Simulation summary

At the r2SCAN + SOC level, CdZnSe2 (space group P3m1) shows a undoped conductivity over relaxation time (600 K) of 4.5e-05 ×10¹⁸ per Ω m s and a undoped conductivity over relaxation time (900 K) of 0.0036 ×10¹⁸ per Ω m s. At the r2SCAN level, LiTa$_6$Nb$_{12}$C$_{15}$S$_6$ (space group P$\bar{3}$1m) shows a density of 8.27 g/cm³, an energy above competing phases of 37 meV/atom, a cohesive energy of 7.28 eV/atom and a states at Fermi level of 0.29 per eV per atom. According to r2SCAN+U+rVV10, Mg$_3$CoBr$_8$ (space group R$\bar{3}$m) has a formation energy of -1.45 eV/atom. At the r2SCAN level, La$_2$O$_2$Te (space group I4/mmm) shows a strongest infrared line of 293 cm-1, a strongest infrared line's intensity of 2848 km/mol, a total infrared intensity of 4493 km/mol and a highest polar longitudinal frequency of 522 cm-1. According to r2SCAN with HSE06 band edges, the V$_\text{Mg}$ defect in ordered Mg$_{0.5}$Hg$_{0.5}$S (space group P3m1) (remark: further charges may be stable) has a unpaired electrons (charge +2) of 0.00, a unpaired electrons (charge -1) of 1 and a unpaired electrons (charge -2) of 0.00. At the PET-OMAD-S (machine-learned potential) level, D022 NbAl$_3$ shows an elastic constant C44 of 83.85 GPa, a Poisson's ratio (Hill average) of 0.202, a longitudinal speed of sound in a polycrystal of 7.037 km/s, a transverse speed of sound in a polycrystal of 4.303 km/s and an elastic Debye temperature of 565.4 K. According to r2SCAN+rVV10, non-crystalline Hf$_{0.59}$Al$_{0.41}$O$_{0.86}$N$_{0.623}$ (remark: a learned potential made the glass; this method failed its lab check; its conductivities tend to be low) has a Allen-Feldman thermal conductivity (600 K) of 0.946 W/(m K). According to r2SCAN, MoZn$_3$ (space group Pm$\bar{3}$m) has a density of 8.66 g/cm³, an energy above competing phases of -42 meV/atom, a cohesive energy of 2.59 eV/atom and a states at Fermi level of 0.21 per eV per atom. At the r2SCAN level, RbHI2 (space group I4/mcm) shows a lowest optical phonon at the zone centre (negative if imaginary) of 23.13 cm⁻¹, a mean electronic relative permittivity of 3.178, a long-wavelength refractive index (mean over directions) of 1.783 and a birefringence (extraordinary less ordinary index) of -0.246. In experiments on Ca2CuO3 (Immm), the Debye temperature is 513 K (polycrystal, calorimetric, heat capacity fit). At the PBE level, Ca$_2$CuO$_3$ (space group Immm) shows a longitudinal speed of sound of 6.79 km/s, a transverse speed of sound of 3.82 km/s and a Debye temperature of 529 K. According to r2SCAN, EuI2·2H2O (space group C2/c) has a net magnetic moment of 0.78 μB/atom. At the r2SCAN level, TaW$_3$ (space group Cm) shows a states at the Fermi level per eV per atom of its element (Ta 5d) of 0.26 and a states at the Fermi level per eV per atom of its element (W 5d) of 0.25.